{"formula": "L21 Ni2NbSn", "xc": "r2SCAN", "remark": "metallic, and in good metals electrons carry most of the heat", "K/G": 4.05, "compressional wave velocity [km s⁻¹]": 5.17, "transverse speed of sound [km s⁻¹]": 2.23, "Debye-averaged speed of sound [km s⁻¹]": 2.52, "Debye temperature θ_D [K]": 307, "minimum lattice thermal conductivity κ_min [W/m·K]": 0.90, "experiment": "Debye temperature 208 K (calorimetric, low-temperature specific heat)"}
{"formula": "rutile titanium dioxide", "case": "In_Ti center", "xc": "DD-RSH-CAM", "remark": "further charges may be stable", "emission FWHM at 300 K for electron capture in charge state 0 [eV]": 0.78}
{"formula": "Sc4CoCu3", "sg": "Pmm2, No. 25", "xc": "PBEsol", "ρ [g cm⁻³]": 5.350, "average nearest-neighbor distance ⟨d_NN⟩ [Å]": 2.587, "lattice parameter along the a axis [Å]": 3.278, "b-axis lattice constant [Å]": 4.221, "unit-cell parameter c [Å]": 9.632, "mean distance between the copper site and the 9 closest atoms [Å]": 2.700}
{"formula": "Zn4MnS5", "sg": "P3m1, No. 156", "xc": "r2SCAN", "net spin moment [μ_B/atom]": 0.00}
{"formula": "Nb3Se4", "sg": "C2/m, No. 12", "xc": "r2SCAN", "density of states at the Fermi energy [per eV per atom]": 0.24}
{"formula": "Sr3Ga4Al7", "sg": "C2/m", "xc": "r2SCAN", "elastic stiffness constant C46 [GPa]": 1.1}
{"formula": "K2AgAsCl6", "sg": "R-3, No. 148", "xc": "r²SCAN+rVV10", "shortest As–Cl bond length [Å]": 2.50, "shortest Ag–Cl bond length [Å]": 2.66, "shortest K–Cl bond length [Å]": 3.14}
{"formula": "indium arsenide (111)A [F-43m]/molybdenum disulfide (0001) [P63/mmc] heterojunction", "xc": "r²SCAN+rVV10 with HSE06 band edges", "valence band offset of InAs with respect to MoS2 [eV]": 1.02, "conduction band offset of InAs with respect to MoS2 [eV]": -0.138}
{"formula": "EuBiO2I", "sg": "P21/m, No. 11", "xc": "r²SCAN shifted to the HSE06 gap", "static index of refraction (electronic only)": 2.31, "clamped-ion dielectric permittivity ε(∞)": 5.31, "real part of the complex refractive index at 589 nm": 2.28, "birefringence Δn at long wavelengths": 0.111, "birefringence value (Δn) at λ = 589 nm": 0.117, "E_onset (direct absorption, α = 1/μm) [eV]": 1.68}
{"formula": "NdCuS2", "sg": "P21/c, No. 14", "case": "V_S center, atomic position 4e: 0.41, 0.12, 0.72", "xc": "r²SCAN with HSE06 band edges", "remark": "4f levels left out", "ε(2+/0) − E_v [eV]": 1.02, "E_c − ε(2+/0) [eV]": 1.05, "ε(0/1-) − E_v [eV]": 1.90, "E_c − ε(0/1-) [eV]": 0.17, "ε(1-/2-) − E_v [eV]": 2.00, "E_c − ε(1-/2-) [eV]": 0.06}
{"formula": "hexagonal Ge2Sb2Te5", "sg": "P-3m1", "xc": "r²SCAN with spin–orbit coupling", "remark": "The undoped crystal's own electrons and holes change the coefficient by 10 μV/K or more up to 10¹⁹ per cm³ at 300 K, up to 10²⁰ at 600 K and up to 10²⁰ at 900 K, and the second set's often at heavier doping and lower temperature too. Those values, of which some even have their sign reversed, hang on the gap, and on giving electrons and holes the same relaxation time. r2SCAN usually makes a gap too narrow. HSE06 gives these bands a gap of 0.09 eV", "Seebeck tensor component S_aa at 300 K without doping [μV K⁻¹]": 61, "Seebeck tensor component S_aa at 600 K without doping [μV K⁻¹]": 18, "Seebeck tensor component S_aa at 900 K without doping [μV K⁻¹]": -5, "intrinsic Seebeck coefficient along the c axis at 300 K [μV K⁻¹]": 66, "intrinsic Seebeck coefficient along the c axis at 600 K [μV K⁻¹]": 15, "intrinsic Seebeck coefficient along the c axis at 900 K [μV K⁻¹]": -3}
{"formula": "YCr(BO3)2", "sg": "R-3", "xc": "r²SCAN+U", "shortest B–O bond length [Å]": 1.38, "shortest Cr–O bond length [Å]": 2.00, "shortest Y–O bond length [Å]": 2.29}